Calculated properties

hcp Re (space group P63/mmc) / DFT (PBEsol) / lattice parameter a: 2.751 Å / c lattice constant: 4.443 Å / theoretical density: 21.24 g cm⁻³ / average nearest-neighbor distance: 2.731 Å / minimum distance from Re to its nearest neighbors: 2.731 Å / maximum distance from Re to its first-shell neighbors: 2.751 Å; vs measured: a = 2.76, c = 4.46 Å (hexagonal), density = 21.04 g/cm³ (hexagonal close-packed)
rock-salt HfC, shear strain of +3% between the [001] and [110] directions / DFT (PBEsol) (remark: without LO-TO splitting) / top zone-centre optical mode: 461 cm⁻¹
Rb2AuP (space group Cmcm) / HSE06 hybrid DFT / calculated direct band gap: 1.45 eV / calculated band gap including spin-orbit coupling: 1.38 eV
δ-WN (space group P-6m2) / DFT (PBEsol) / theoretical density: 16.33 g cm⁻³ / average nearest-neighbor distance: 2.182 Å / lattice parameter a: 2.841 Å / c lattice constant: 2.877 Å / ⟨d_NN⟩ (W site, 6-fold coordination): 2.182 Å; vs measured: density = 15940 kg/m³, or 15.94 g/cm³ (hexagonal), a = 2.893, c = 2.826 Å (delta, hexagonal)
CsAgCl2 (space group Cmcm) / DFT (PBE) / theoretical density: 4.10 g cm⁻³ / E_hull (compound itself excluded from the hull): 9 meV/atom / E_coh: 2.78 eV/atom
SrPdPt (space group No. 74) / PET-OMAD, quasi-harmonic to first order (on a structure that the potential relaxed and DFT didn't) / average linear thermal expansion coefficient at 300 K (machine-learning potential): 12.5 ppm/K / MLIP-predicted mode-averaged Gruneisen parameter at T = 300 K: 1.95 / MLIP-predicted coefficient of thermal expansion α_a at 300 K: 5.0 ppm/K / linear thermal expansivity parallel to b at T = 300 K (machine-learned force field): 20.2 ppm/K / MLIP-predicted c-axis CTE at 300 K: 12.3 ppm/K
SiP (space group No. 12), cell parameters taken from GeP / HSE06 hybrid DFT / calculated band-gap energy: 1.18 eV; vs measured: unstrained SiP (Cmc21): band gap = 1.71 eV
AuGa2 (space group No. 225) / DFT (PBEsol) / cell volume per atom: 18.8 Å³/atom; vs measured: volume = 18.57 Å³/atom (diffraction)
Co3IrS8 (space group R-3) / r2SCAN meta-GGA / ΔE_f: -0.48 eV/atom
SnCl2F2 (space group No. 139) / HSE06 hybrid DFT / calculated band-gap energy: 3.96 eV
YOsIrB2 (space group F222), no spin / r2SCAN meta-GGA / theoretical density: 11.21 g cm⁻³ / E_coh: 7.07 eV/atom / total density of states (TDOS) at E_F: 0.212 per eV per atom
NaCuO2 (space group No. 63) / BEEF-vdW, with faces that a learned potential relaxed and DFT didn't / nanoparticle formation energy ΔE_f at a size of 5 nm, using slab models relaxed only with a machine-learned interatomic potential: -0.939 eV/atom
HgAlGaS4 (space group No. 82) / DFT-LDA / polycrystalline transverse sound velocity: 2.265 km s⁻¹ / Debye characteristic temperature from elastic data: 270.8 K
NaZnSb (space group No. 129) / optB86b-vdW / N(E) within ~0.2 eV of E_F: 0.116 states/eV per atom
CdTe, (001) plane strained biaxially by +3% / DFT (PBEsol) / frequency of the lowest Γ-point optical mode (negative values denote imaginary frequencies): 133.6 cm⁻¹ / mean κ_lat (T = 300 K): 6.061 W/(m K) / in-plane (⊥ c) lattice thermal conductivity at 300 K: 6.247 W/(m K) / orientation-averaged phonon thermal conductivity at 300 K for isotopically pure material: 6.185 W/(m K); vs measured: unstrained CdTe (F-43m): thermal conductivity = 0.06 W/(cm K), or 6 W/(m K) (300 K); unstrained CdTe (zincblende, F-43m): thermal conductivity = 0.06 W/(cm K)
La2UBi3 (space group C2/m) / DFT (PBE) / ΔE_f: -0.66 eV/atom
Li2AgAs (space group No. 194) / r2SCAN meta-GGA / theoretical density: 4.79 g cm⁻³ / E_hull (compound itself excluded from the hull): 4 meV/atom / E_coh: 2.77 eV/atom / total density of states (TDOS) at E_F: 0.04 per eV per atom
NiB (space group No. 62) / DFT (PBE) / B_0: 256 GPa
AlVC2 (space group No. 166) / DFT (PBEsol) / elastic stiffness coefficient c13: 156.0 GPa / elastic stiffness coefficient c33: 460.2 GPa / elastic stiffness coefficient c44: 130.8 GPa / direction-averaged Drude plasma frequency: 4.689 eV / in-plane Drude plasma frequency: 4.972 eV / ħω_p,c: 4.066 eV
As2O3 (space group No. 5) / r2SCAN+rVV10 / theoretical density: 3.68 g cm⁻³ / E_hull (compound itself excluded from the hull): 31 meV/atom / E_coh: 4.20 eV/atom; vs measured: As2O3 (amorphous): density = 3738 kg/m³ (298 K); As2O3 (phase not stated): cohesive energy = 4.16 eV per atom (heats of formation)
Fe5CoP3 (space group No. 38) / r2SCAN meta-GGA / ΔE_f: -0.35 eV/atom
TiTaRu2 (space group No. 123) / r2SCAN meta-GGA / cell volume per atom: 15.1 Å³/atom
ordered W0.6Mo0.4 (space group No. 139) / DFT (PBE) / N(E) within ~0.2 eV of E_F: 0.504 states/eV per atom
CdCl2 (space group No. 166), freestanding sheet, 2-layer-thick film / PBE+D3(BJ) / cleavage energy: 0.20 J m⁻²